strontium nitride hydride (Sr₂NH) (R3̄m)
functional: r²SCAN
nearest neighbours (Sr–N): 2.58 Å
nearest neighbours (Sr–H): 2.84 Å

thortveitite-type manganese pyroarsenate, (010) surface, Mn-terminated, with 2 O beneath
functional: r2SCAN+U
moment within spheres of topmost atoms (Mn): 4.09 μB

Zn2AsBr (I-42d)
functional: r2SCAN+rVV10
energy above hull: 17 meV/atom
cohesive energy: 2.46 eV/atom
density: 4.85 g/cm³

Ag3AuSeS (I213), Au vacancy, in the growth that favours it most
functional: r2SCAN with HSE06 band edges
formation energy with Fermi level at valence band top (charge +1): 0.56 eV
formation energy with Fermi level at valence band top (charge -1): 1.18 eV

Sr₂CaAg₃ (P4/mmm)
functional: LDA
density of states within about 0.2 eV of the Fermi level: 0.784 states/eV per atom

Pd₉AlIn₂ (Immm), under biaxial strain of +0.8% in the (001) plane
functional: HSE
density of states within about 0.4 eV of the Fermi level: 0.282 states/eV per atom
energy relative to the unstrained cell: 1.108 meV/atom
mean in-plane stress, positive in tension: 1.307 GPa

Li₂PO₂N (Cmc2₁)
functional: r²SCAN
calculated least direct gap: 6.57 eV

barium zinc fluoride (BaZnF₄) (Cmc2₁)
functional: optB88-vdW
isotropic shear modulus: 25.2 GPa
isotropic Young's modulus: 66.1 GPa
isotropic Poisson's ratio: 0.314
elastic constant C11: 132 GPa
elastic constant C12: 44.7 GPa
elastic constant C13: 63.8 GPa

BaCu₂GeS₄ (P3₁21), neutral Vac_S center (site 2 of 2), 24 atoms per supercell
functional: r2SCAN+D3(BJ)-ATM
calculated widest gap near the Fermi level: 1.608 eV
calculated gap between filled and empty levels: 1.608 eV
experimental value: undoped BaCu2GeS4 (P3121): band gap = 2.47 eV (powder)

MgAg₃ (P6₃/mmc)
functional: r²SCAN
remark: metallic, and in good metals electrons carry most of the heat
electronic thermal conductivity by Wiedemann Franz at 300 K: 210 W/(m K)
bulk over shear modulus: 2.93
longitudinal sound speed: 3.94 km/s
transverse sound speed: 1.91 km/s
mean sound speed: 2.14 km/s
Debye temperature: 246 K
minimum lattice thermal conductivity: 0.64 W/(m K)

Y2Ti2O7 (Cmc21)
functional: r²SCAN
electron Frohlich coupling: 6.21
mean longitudinal polar phonon: 65 meV

tetraindium tritelluride (In₄Te₃) (Pnnm), using the r2SCAN-rVV10 relaxed structure
functional: PBE0
calculated band gap: 1.0 eV
experimental value: band gap = 0.48 eV